Computed values

Task: estimate the r2SCAN with HSE06's shift result for Si61N39 glass (at.%, mass density 2.563 g cm⁻³) (remark: a learned potential made the glass; this method failed a lab check: refractive index).
Answer: refractive index at a wavelength of 633 nm 3.028

Q: What does PET-OMAD-S (machine-learned potential) give for Sc3In2Al2N7 (R3m) (remark: without LO-TO splitting)?
A: The maximum zone-center phonon frequency (no LO-TO splitting) is 679 cm^-1.

Task: estimate the r2SCAN, against HSE06's band edges result for P at the S position in Ag2Ga2SeS3 (C2).
Answer: deepest defect level measured from the nearest band edge 0.99 eV, acceptor level above the VBM 1.04 eV, classical capture barrier height in the configuration coordinate diagram 1.12 eV and acceptor PL peak energy 0.87 eV

Q: What does r2SCAN+rVV10 give for CuTeSe2 (Cm)?
A: The absorptive part of the interband relative permittivity at 3 eV is 7.9 and the absorptive part of the interband relative permittivity at 5 eV is 5.1.

Q: What does SevenNet-l3i5 (machine-learned potential) give for Zr2Mn2Zn6CuHg (R3m) (1 + 1 superlattice)?
A: The atomic volume is 16 Å^3/atom.

Q: What does r²SCAN give for La2(HPO3)3·H2O (C2/c)?
A: The electron effective mass for density of states calculations is 22 m_e, the effective density of states for electrons at T = 300 K is 2.6e+21 cm^-3, the energy separation to the next conduction band is 0.00 eV, the effective mass of holes is 27 m_e, the density of states effective mass of holes is 17 m_e and the effective density of states at the valence band edge at 300 K is 1.8e+21 cm^-3.

Task: estimate the r2SCAN+rVV10 result for C28H40N4O4 (P-1).
Answer: distance to the convex hull 132 meV per atom, cohesive energy (E_coh) 4.67 eV/atom and ρ 1.29 g/cm³

Q: What does r2SCAN with HSE06 band edges give for ZnSe (001) with a CaSi overlayer (remark: this method failed a lab check: a barrier's change between two contacts on one III–V crystal; this method failed a lab check: a barrier's change between two nitrides or other such compounds on Si or Ge)?
A: The E_c − E_F at the interface is 0.36 eV and the E_F − E_v at the interface is 1.93 eV.

Task: estimate the r2SCAN+rVV10 result for CaMgSnCl6 (P-31c).
Answer: computed minimum direct band gap 3.87 eV and computed energy gap including spin-orbit interaction 3.65 eV

Task: estimate the r²SCAN result for TaPt2 (Cmcm).
Answer: ρ 19.62 g/cm³, E_hull (compound itself excluded from the hull) -64 meV per atom, cohesive energy (E_coh) 7.26 eV/atom and D(E_F) 0.35 per eV per atom

Task: estimate the GGA-PBEsol result for La3AuS6 (P-1) (-3.6% biaxial strain in the (001) plane).
Answer: strain energy 20.34 meV per atom and direction-averaged in-plane stress σ_ip (positive for tension) -3.673 GPa

Task: estimate the r²SCAN result for AlGe3N5 (Pna21).
Answer: ρ 4.78 g/cm³ and cohesive energy (E_coh) 4.73 eV/atom

Task: estimate the rev-vdW-DF2 result for HfSnS2Se2 (P-3m1) (-1% biaxial strain in the (0001) plane).
Answer: frequency of the lowest Γ-point optical mode (negative values denote imaginary frequencies) 23.58 cm^-1

Task: estimate the HSE result for MgNi2Al (P4/mmm).
Answer: atomic volume 13 Å^3/atom

Q: What does r2SCAN + SOC give for electrons in SrB2S4 (P21/c)?
A: The largest ratio of power factor to scattering time at 300 K is 8.0 ×10¹⁰ W/(m K² s), the largest ratio of power factor to scattering time at 600 K is 13 ×10¹⁰ W/(m K² s) and the largest ratio of power factor to scattering time at 900 K is 14 ×10¹⁰ W/(m K² s).

Q: What does r²SCAN give for SrMg2Cu2Sn2 (R-3m)?
A: The E_f is -0.3 eV/atom.

Q: What does r²SCAN give for SrMg3Ag2 (P6/mmm)?
A: The (ρλ)_c is 9.452 10⁻¹⁶ Ω m².

Q: What does r²SCAN give for TaMo2 (I4/mmm)?
A: The elastic constant C11 is 454 GPa, the elastic constant C12 is 153 GPa, the elastic constant C13 is 159 GPa, the elastic constant C33 is 430 GPa, the elastic constant C44 is 102 GPa and the elastic constant C66 is 96.7 GPa.

Task: estimate the r2SCAN+U result for Li2CoSn3O8 (R-3m).
Answer: minimum Li–O interatomic distance 2.06 Å, minimum Sn–O interatomic distance 2.07 Å and minimum Co–O interatomic distance 2.13 Å

Task: estimate the HSE result for the Ge-Cu pair (Ge_{Si}–Cu_{i}) in diamond cubic silicon (Fd-3m).
Answer: binding energy of the complex for E_F at the VBM (energy cost of separating the pair) 0.00 eV, binding energy of the complex for E_F at midgap (energy cost of separating the pair) 0.00 eV, binding energy of the complex for E_F at the CBM (energy cost of separating the pair) -0.01 eV and binding energy of the complex for neutral defects (energy cost of separating the pair) -0.01 eV

Task: estimate the HSE result for SrScPt2Ga2 (P-3m1).
Answer: D(E) averaged from about 0.2 eV below to about 0.2 eV above E_F 0.464 states/eV per atom

In experiments on CoO (Fm-3m), the bulk modulus is 190.5 GPa (298 K).
Task: estimate the r2SCAN+U result for cobalt(II) oxide (P63/mmc).
Answer: bulk modulus B_0 188 GPa

Task: estimate the r2SCAN+rVV10 result for In4As3Te (I-42m).
Answer: computed bandgap energy 0.0 eV

Task: estimate the GGA-PBEsol result for Ti at the Ni position in trirutile-type nickel tantalate (1 in 4).
Answer: substitution energy E_sub -4.8 eV

Q: What does r2SCAN+U give for Cs2RbMn2F7 (I4/mmm) (remark: without LO-TO splitting)?
A: The maximum zone-center phonon frequency (no LO-TO splitting) is 414 cm^-1.

Task: estimate the a dielectric-dependent hybrid + SOC result for a KTa0.25Nb0.75O3/NaTaO3 heterostructure, pseudomorphic on KTa0.25Nb0.75O3(001) (remark: this method failed a lab check: barrier for electrons).
Answer: conduction band offset ΔE_c (positive if lower in KTa0.25Nb0.75O3) 0.946 eV

In the lab, P (orthorhombic layered black phosphorus, Cmce) at ambient pressure shows a band gap of 0.3 eV (electrical measurements).
Task: estimate the r2SCAN+D3(BJ) result for phosphorus (R-3m) (at 2 GPa).
Answer: computed direct gap E_g,dir 2.315 eV

Q: What does r²SCAN give for Au5In2 (C2/c)?
A: The ρ is 15.3 g/cm³.

Task: estimate the r²SCAN result for Sc3MgPt2 (Pmc21).
Answer: real relative permittivity (n² − k²) at 633 nm -2.8 and imaginary part of the dielectric function at 633 nm 16

Task: estimate the r2SCAN+rVV10 result for beta-hafnium nitride iodide.
Answer: magnitude of the N quadrupole coupling constant 0.705 MHz, highest-frequency N NQR line 0.529 MHz, I-site V_zz 18.3 ×10²¹ V/m², I-site field-gradient asymmetry parameter 0.00, magnitude of the I quadrupole coupling constant 304 MHz and highest-frequency I NQR line 91.3 MHz

Task: estimate the r²SCAN result for Mg3Ag3Al2 (Immm).
Answer: Al-site V_zz -1.04 ×10²¹ V/m², Al-site field-gradient asymmetry parameter 0.40, magnitude of the Al quadrupole coupling constant 3.68 MHz and highest-frequency Al NQR line 1.07 MHz

Task: estimate the r2SCAN+rVV10 result for ZrHTeCl (R3m).
Answer: electron band mass 0.95 m_e